Hf2Nb2C3 (C2/m) by r²SCAN+DMFT at 600 K with a fixed double counting → share of the density of states projected onto magnetic ions at the poorer gap edge in dynamical mean-field theory (0 if there is no gap or a wide band sets it) 0.00 %
monoclinic KLuBeF6 (P2_1/m, #11) by r²SCAN shifted to the HSE06 gap → refractive index n at 50° from [100] (λ = 589 nm) 1.45, refractive index at 589 nm at 27° to the c axis 1.45, refractive index along the b axis at 589 nm 1.46
monoclinic K2TlYCl6 (P2_1/c, #14) by r²SCAN+rVV10 → electron occupation of the 3p subshell per potassium atom 6.0, normalized first moment of the occupied K 3p projected density of states about the VBM -11.76 eV, electron occupation of the 6s subshell per thallium atom 1.9, normalized first moment of the occupied Tl 6s projected density of states about the VBM -2.76 eV, electron occupation of the 6p subshell per thallium atom 0.7, electron occupation of the 4d subshell per yttrium atom 1.6
Te33.33O66.67 glass, vanadium-for-Te substitution, mean over sites, Fermi level at the valence band's top, against bcc V and trigonal Te by DFT (r2SCAN) (remark: the same calculation in HSE06 failed its lab check; a learned potential made the glass) → defect formation energy (q = +1) -6.03 eV, defect formation energy (q = 0) -4.33 eV, defect formation energy (q = -1) -2.33 eV, defect formation energy (q = -2) 0.07 eV
cubic zinc telluride (ZnTe) (F-43m, #216), Ta interstitial by DD-RSH-CAM → ZPL for capture of a valence-band hole (initial charge state +1) 1.66 eV, relaxation energy for hole capture in charge state +1 0.25 eV, mean energy of the phonons coupled to hole capture by a centre of charge +1 18 meV, lower limit of the Huang-Rhys parameter for hole capture at q = +1 14.0, classical energy barrier for hole capture by multiphonon emission at charge +1 1.94 eV, photoluminescence peak energy for radiative recombination of a valence-band hole with the defect in charge state +1 1.41 eV
orthorhombic ZrCu6Al6 (Immm, #71) by DFT (r2SCAN) → plasma frequency ω_p 4.95 eV, root-mean-square Fermi velocity 6.20 ×10⁵ m/s, figure of merit ρ_0λ 13.8 ×10⁻¹⁶ Ω m², ω_p,min 4.54 eV, maximum plasma frequency 5.67 eV, product of resistivity and electron mean free path along the most favourable axis 10.6 ×10⁻¹⁶ Ω m²
orthorhombic SrZrO3(010)/BaSnO3(100) heterojunction by r²SCAN+rVV10 with HSE06 band edges → valence band step from BaSnO3 to SrZrO3 0.0641 eV, conduction band step from BaSnO3 to SrZrO3 2.78 eV
KTaO3(110) with a NiAl(110) overlayer by r²SCAN+rVV10 (remark: this method failed its lab check) → work of separation W_sep 1.02 J m-2, effective work of adhesion min(W_sep, 2γ_metal) 1.02 J m-2, contact angle θ 119 deg
orthorhombic CaYPt (Pnma, #62) by DFT (r2SCAN) → electron occupation of the 4d subshell per yttrium atom 2.2, yttrium 4d band centre (filled states only, Fermi level at zero) -2.13 eV, electron occupation of the 5d subshell per platinum atom 9.2, platinum 5d band centre (filled states only, Fermi level at zero) -3.39 eV
orthorhombic CaSn2Te4 (Cmcm, #63) by r²SCAN+rVV10 → average QTAIM atomic volume of Ca 15.2 Å³, average QTAIM atomic volume of Sn 24.5 Å³, average QTAIM atomic volume of Te 40.1 Å³
rhombohedral IrAlSi6 (0001) surface (R-3m, #166) by DFT (r2SCAN) → WF 4.76 eV
LiMgAs (F-43m), (110) surface by the study of adsorption in HSE06+D4 (starting from r²SCAN's structures) → CO adsorption energy (HSE06+D4) -0.44 eV
orthorhombic Ni5ZrO4(BO3)2 (Pmc2_1, #26) by r²SCAN+U → valence-band effective DOS at room temperature 3.2e+20 cm^-3, splitting between the top valence band and the next same-spin band 0.00 eV, absolute energy difference between the majority- and minority-spin VBMs 0.57 eV
SrCoOSe (P63mc) by DFT (r2SCAN) → rms atomic displacement of strontium per Cartesian direction at 0 K 0.042 Å, rms atomic displacement of cobalt per Cartesian direction at 0 K 0.046 Å, rms atomic displacement of oxygen per Cartesian direction at 0 K 0.060 Å, rms atomic displacement of selenium per Cartesian direction at 0 K 0.042 Å
P-4m2 Ga2AsP(112) [zincblende (110)] on Fd-3m La2Zr2O7(110) by r²SCAN+rVV10 with HSE06 band edges → valence band step from La2Zr2O7 to Ga2AsP 2.95 eV, conduction band step from La2Zr2O7 to Ga2AsP -0.833 eV
hexagonal SrCuAs (P-6m2, #187) by DFT (r2SCAN) (remark: metallic, and in good metals electrons carry most of the heat) → Pugh's ductility index (B/G) 1.49, longitudinal wave velocity 4.66 km s⁻¹, sound velocity v_T (shear mode) 2.77 km s⁻¹, Debye-averaged speed of sound 3.07 km s⁻¹, θ_Debye 324 K, lower limit of lattice thermal conductivity 0.71 W/m·K
monoclinic manganese ditelluride (MnTe2) (C2/m, #12) by rev-vdW-DF2 → formation energy per atom -0.19 eV/atom; vs measured: MnTe2 (Pa-3): formation enthalpy -125.6 kJ/mol
tetragonal CrFeZn2 (P4mm, #99) by DFT (r2SCAN) → formation energy per atom 0.07 eV/atom
triclinic C16H10BrF3N2O (P-1, #2) by r²SCAN+rVV10 shifted to the HSE06 gap → long-wavelength refractive index 1.70, high-frequency dielectric constant ε_∞ 2.89, refractive index at 589 nm 1.74, birefringence in the long-wavelength limit 0.237, Δn at 589 nm 0.285, V_d 24
tetragonal CeCoGe3 (I4mm, #107) by DFT (r2SCAN) → unscreened Drude ħω_p 2.35 eV, minimum Drude plasma frequency over polarization directions 2.11 eV, first (lowest) plasmon energy 16.21 eV, solar absorptance of an opaque sample 44 %, VLT (10 nm film) 17 %, width of the photon-energy range with hyperbolic dispersion 0.00 eV
V3Ni5 (Cmmm) by DFT (r2SCAN) → maximum spin moment within an atomic sphere 0.83 μB
tetragonal calcium molybdate (CaMoO4) (I4_1/amd, #141) by hybrid DFT (HSE06) → computed bandgap energy 5.43 eV; vs measured: CaMoO4 (tetragonal scheelite, I41/a): band gap 4.5 eV (single crystal, optical absorption)
NaSr3TaO6 (R-3c), at 300 K by DFT (r2SCAN) → median mean free path Λ of thermal energy carriers 33 nm, v_median of heat-carrying phonons 2.9 km s⁻¹, κ-weighted median phonon relaxation time 9.4 ps
hexagonal Sc3Ti4 (P6_3/m, #176) by DFT (r2SCAN) → volume per atom 20.4 Å³/atom